DFT results

We ran r²SCAN on K5H3S5O14 (space group C2/m) and found that its convex hull distance ΔE_hull is 105 meV atom⁻¹, its cohesive energy of the solid is 4.01 eV/atom and its density is 2.26 g/cm3.
When NbRhSr4O8 (space group Cmmm) is calculated with r²SCAN, the mean onsite force constant of the strontium atoms is 108 N/m, the mean onsite force constant of the rhodium atoms is 539 N/m, the mean onsite force constant of the niobium atoms is 524 N/m and the mean onsite force constant of the oxygen atoms is 187 N/m.
When TiCdLi2O4 (space group I-42m) is calculated with r²SCAN, the bulk elastic modulus is 72 GPa.
When Zn15GeSe16 (space group I-43m) is calculated with HSE, the V/N is 23.7 Å3/atom.
We ran HSE on rubidium molybdate (Rb2MoO4) (space group C2/m) and found that its computed band gap is 5.97 eV.
When InAsO2 (space group R-3m) (on the lattice of InScO2) is calculated with HSE (remark: without LO-TO splitting), the highest phonon wavenumber at q = 0 (without LO–TO splitting) is 578 cm^-1.
We ran r2SCAN+rVV10 on melt-quenched amorphous Ge16S84 (remark: a learned potential made the glass) and found that its ⟨Z*⟩ of Ge is 2.36 e and its ⟨Z*⟩ of S is -0.45 e.
When SnMnAg2S4 (space group I-4) is calculated with r²SCAN, the Mn–S nearest-neighbor distance is 2.41 Å, the Sn–S nearest-neighbor distance is 2.42 Å and the Ag–S nearest-neighbor distance is 2.55 Å.
We ran r2SCAN with HSE06 band edges on erbium at a substitutional site in silicon (Si) and found that its zero-phonon line (ZPL) for hole capture at q = -1 is 0.76 eV, its relaxation energy for hole capture in charge state -1 is 0.23 eV, its mean phonon energy Eph for capture of a hole by the -1 charge state is 24 meV, its lower bound on the Huang–Rhys factor S for hole capture in charge state -1 is 9.7, its classical NMP hole-capture barrier (initial charge state -1) is 0.29 eV and its PL peak position for radiative hole capture by the -1 charge state is 0.52 eV.
When CrCaO3 (space group C2/c) is calculated with r2SCAN+U, the effective mass of electrons is 2.30 m₀.
We ran HLE17 on PdFe4Hf5 (space group P4/mmm) and found that its density of states N(E) averaged over approximately EF ± 0.2 eV is 0.487 states/eV per atom.
We ran r2SCAN+rVV10 with HSE06 band edges on an orthorhombic SrBi2Ta2O9(100)/cubic Cu3NbS4(100) heterostructure and found that its valence band step from Cu3NbS4 to SrBi2Ta2O9 is -1.41 eV and its conduction band step from Cu3NbS4 to SrBi2Ta2O9 is -0.26 eV.
When Nb2NaRbSe4 (space group P-3m1) is calculated with TASK, the computed energy difference ΔEg between the smallest direct and fundamental band gaps in TASK is 0.23 eV.
We ran HSE on MnBiLi3O6 (space group C2) and found that its computed band gap is 3.58 eV.
When NiSnSb (space group R-3m) is calculated with DFT-LDA, the density of states N(E) averaged over approximately EF ± 0.2 eV is 0.527 states/eV per atom.
When V2CuK2O7 (space group P-42_1m) (temperature: 300) is calculated with Boltzmann equation in r2SCAN+rVV10, the mean relative spectral width of the phonon modes at 300 K from Boltzmann transport theory at the r²SCAN level is 14.95 %.
When schaurteite (Ca3Ge(SO4)2(OH)6·3H2O) is calculated with r²SCAN, the largest phonon frequency in the Brillouin zone is 3624 cm^-1, the highest zone-centre LO frequency is 3624 cm^-1, the average phonon frequency is 871 cm^-1, the Debye temperature from the first moment of the phonon density of states is 1670 K, the widest gap in the phonon density of states is 1816 cm^-1 and the zero-point energy is 161.9 meV atom⁻¹.
Measurements on Hg3AsS4Br (P63mc) find a band gap of 2.43 eV (optical absorption). We ran B3LYP on Hg3AsS4Br (space group P6_3mc) (with r2SCAN cell and atomic positions) (remark: it relaxed far from the starting structure) and found that its computed band gap is 2.72 eV.
When CaYMn2O6 (space group Pmn21) is calculated with r2SCAN+U (remark: metallic, and in good metals electrons carry most of the heat), the ratio of bulk to shear moduli (K/G) is 2.41, the longitudinal elastic wave velocity (vl) is 7.52 km s⁻¹, the S-wave velocity VS is 3.89 km s⁻¹, the average speed of sound is 4.35 km s⁻¹, the TD is 586 K and the amorphous limit of the lattice thermal conductivity is 1.7 W/(m K).
We ran r²SCAN on the (001) surface plane of Al14Ca13 (space group C2/m) (top layer a half-occupied layer of Ca, then Al) and found that its work function is 3.12 eV.
We ran PET-OMat-S (machine-learned potential) on K6S2Se (space group I4/mmm) and found that its frequency of the lowest Γ-point optical mode (negative values denote imaginary frequencies) is 51.91 cm^-1, its directionally averaged lattice thermal conductivity κL at 300 K is 1.847 W/(m K), its κL perpendicular to c at 300 K is 2.084 W/(m K), its phonon thermal conductivity along the c-axis at 300 K is 1.373 W/(m K) and its average lattice thermal conductivity of the isotopically pure crystal at 300 K is 1.856 W/(m K).
When AlAgGeS4 (space group I-4) is calculated with r²SCAN, the powder SHG coefficient is 13.0 pm/V, the largest second-harmonic generation d coefficient for all-parallel polarisations is 17.8 pm/V and the Miller δ is 0.166 pm/V.
We ran r2SCAN+rVV10 on P63/mmc Ru(10-11) on Fm-3m CdF2(110) and found that its shortest interatomic distance across the interface is 2.16 Å and its interfacial dipole energy is 0.768 eV.
When valence-band holes in BaZn2B2O6 (space group P2_12_12_1) is calculated with r2SCAN with spin–orbit coupling (remark: The holes are so heavy that they may hop rather than move in bands, which the calculation assumes), the max. power factor/τ (T = 300 K) is 7.7 ×10¹⁰ W/(m K² s), the max. power factor/τ (T = 600 K) is 7.6 ×10¹⁰ W/(m K² s) and the max. power factor/τ (T = 900 K) is 7.3 ×10¹⁰ W/(m K² s).
We ran r²SCAN on scandium monosulfide (ScS) (space group P6_3/mmc) and found that its elastic stiffness C11 is 192 GPa, its elastic stiffness C12 is 60.4 GPa, its elastic stiffness C13 is 55.7 GPa, its elastic stiffness C33 is 214 GPa and its elastic stiffness C44 is 47.8 GPa.
We ran HSE on a defect pair of boron incorporated on the silicon sublattice and oxygen incorporated on the carbon sublattice in 4H-silicon carbide and found that its total magnetic moment in charge state +1 is 0 μB and its total magnetic moment in charge state 0 is 1 μB.
We ran r²SCAN on In3Pd (space group Pnma) and found that its average QTAIM atomic volume of Pd is 20.7 Å^3 and its average QTAIM atomic volume of In is 21.9 Å^3.
We ran r2SCAN+U shifted to the HSE06 gap on Nb3UO10 (space group Fddd) and found that its computed absorption onset relative to the band gap is 1.62 eV, its direct-transition absorption onset at α = 10 × 10⁴ cm⁻¹ is 4.52 eV, its α_dir(589 nm) is 0.00 per μm and its maximum theoretical PV efficiency for a 0.5-micrometer-thick absorber (direct absorption only) is 5.9 %.
When Y4GeSiC (space group Cmcm) is calculated with r²SCAN, the E_form is -0.74 eV/atom.
We ran SCAN on Al2In2NAs3 (space group P3m1) and found that its computed band gap is 0.00 eV.
We ran HSE on a statistically disordered mixed crystal of HgTe0.381Se0.619 (space group P3_221) and found that its computed band gap in the presence of spin-orbit coupling is 1.16 eV, its computed smallest direct gap is 1.33 eV and its computed bowing constant of the band gap is 0.21 eV.
We ran vdW-DF3-opt2 on Ta2CAs2 (space group R-3m) and found that its E_form is -0.37 eV/atom.